Computed values

Q: What does DFT (PBEsol) give for double perovskite Ba2CdO6W?
A: The bulk modulus B is 134 GPa.

Q: What does SevenNet-l3i5 (machine-learned potential) give for Ag2F14Hf2Zn (C2/m, monoclinic)?
A: The bulk modulus B is 72 GPa.

Task: estimate the HSEsol result for BaMg2Sr (P4/mmm, tetragonal).
Answer: bulk modulus B 19 GPa

Task: estimate the DFT (PBEsol) result for NbNi8 (I4/mmm).
Answer: bulk modulus B 231 GPa

Task: estimate the DFT (r2SCAN) result for Fe10GaB3 (Fm-3m).
Answer: bulk modulus B 183 GPa

Task: estimate the PET-MAD-S 1.6 (machine-learned potential) result for CaY2Pt2Au (I4mm).
Answer: bulk modulus B 74 GPa

Q: What does DFT (PBEsol) give for GaPtSi (F-43m, cubic)?
A: The bulk modulus B is 148 GPa.

Q: What does r2SCAN+U give for triclinic tungstia?
A: The bulk modulus B is 44 GPa.
Experiment gives WO3 (P21/c) a bulk modulus of 27 GPa.

Q: What does DFT (PBEsol) give for GeHg2Pd5 (P4/mmm, tetragonal)?
A: The bulk modulus B is 164 GPa.

Q: What does DFT (r2SCAN) give for CaMgO8S2 (P-3m1, trigonal)?
A: The bulk modulus B is 82 GPa.

Task: estimate the DFT (r2SCAN) result for GaN (gallium mononitride) (P42/mnm, tetragonal).
Answer: bulk modulus B 185 GPa
In experiments on GaN (P63mc), the bulk modulus is 210 GPa (isotropic average of measured elastic constants).

Q: What does r2SCAN+U give for orthorhombic CoLa2O4 (Cmce, orthorhombic)?
A: The bulk modulus B is 135 GPa.